First-principles data

ordered Sr0.5Ca0.5Te2 (space group P4/nbm, No. 125) was studied in revTPSS, where its calculated band gap equals 0.24 eV.
AlHg2LiSe4 (space group I-4, No. 82) was studied in TPSSh, where its calculated band gap equals 1.69 eV.
Within HSE06, Li2B2Se5 (space group C2/c, No. 15) is found to have a calculated band gap of 2.51 eV.
Within rev-vdW-DF2, Ru2ZrHfN4 (space group P3m1, No. 156) is found to have a calculated band gap of 0.00 eV.
Within CAM-B3LYP+SOC, PtN2O2 (space group R-3m) (at 1 GPa) is found to have a calculated band gap of 6.68 eV.
Within HSE06, CdNa6Ge2 (space group C2/m, No. 12) is found to have a calculated band gap of 0.00 eV.
Cu6TlO8I (space group Fm-3m, No. 225) was studied in HSE06, where its calculated band gap equals 0.00 eV.
ZnSiN2 (space group R-3m, No. 166) (uniaxially strained by -0.5% along [11-20]) was studied in DSH, where its calculated band gap equals 4.01 eV.
Within AM05, a (11-20) slab of Al4NiCo2 (space group R3m, No. 160) (6.8 Å thick layer) is found to have a calculated band gap of 0.00 eV.
In experiments on SrTe (Fm-3m), the smallest direct gap is 3.6 eV (optical spectroscopy). Within HSE06, rock-salt SrTe (space group Fm-3m) is found to have a calculated band gap of 2.44 eV.
Within r2SCAN, PdNi5 (space group Cmmm, No. 65) is found to have a calculated band gap of 0.00 eV.
Within HSE06, RhNiO2 (space group R-3m, No. 166) is found to have a calculated band gap of 0.00 eV.
Within r2SCAN, Cu6KP2 (space group P4/mmm, No. 123) is found to have a calculated band gap of 0.00 eV.
FeGa2S4 (space group P-3m1) was studied in HSE06, where its calculated band gap equals 1.84 eV.
Within HSE06, Eu3Mn2CmO8 (space group Amm2, No. 38) is found to have a calculated band gap of 0.00 eV.
Within r2SCAN, BaMgAuGa2 (space group Imm2) is found to have a calculated band gap of 0.00 eV.
Within HSE06, YRhCoP2 (space group I-4m2) (remark: not the ground state) is found to have a calculated band gap of 0.00 eV.
IrMgBa2O6 (space group P63mc, No. 186) was studied in HSE06, where its calculated band gap equals 2.02 eV.
CsLiCdTe2 (space group I-4m2) was studied in r2SCAN+rVV10, where its calculated band gap equals 2.07 eV.
Cs3SbF6 (space group R3) was studied in HSE06, where its calculated band gap equals 5.87 eV.
NbTiMoCo (space group P4mm) was studied in r2SCAN, where its calculated band gap equals 0.00 eV.
In experiments on InAs (wurtzite, P63mc), the band gap is 0.48 eV (nanostructure, 10 K, polarized photocurrent spectroscopy). Within G0W0 with spin-orbit coupling, wurtzite InAs (space group P63mc) is found to have a calculated band gap of 0.52 eV.
Experimentally, ErAgGe (P-62m) has a band gap of 0 eV (metallic, no gap). ErAgGe (space group P-62m) was studied in HSE06 (remark: 4f levels left out), where its calculated band gap equals 0.00 eV.
PdNa2Te2 (space group Immm, No. 71) (spin-unpolarized) was studied in r2SCAN+rVV10, where its calculated band gap equals 0.00 eV.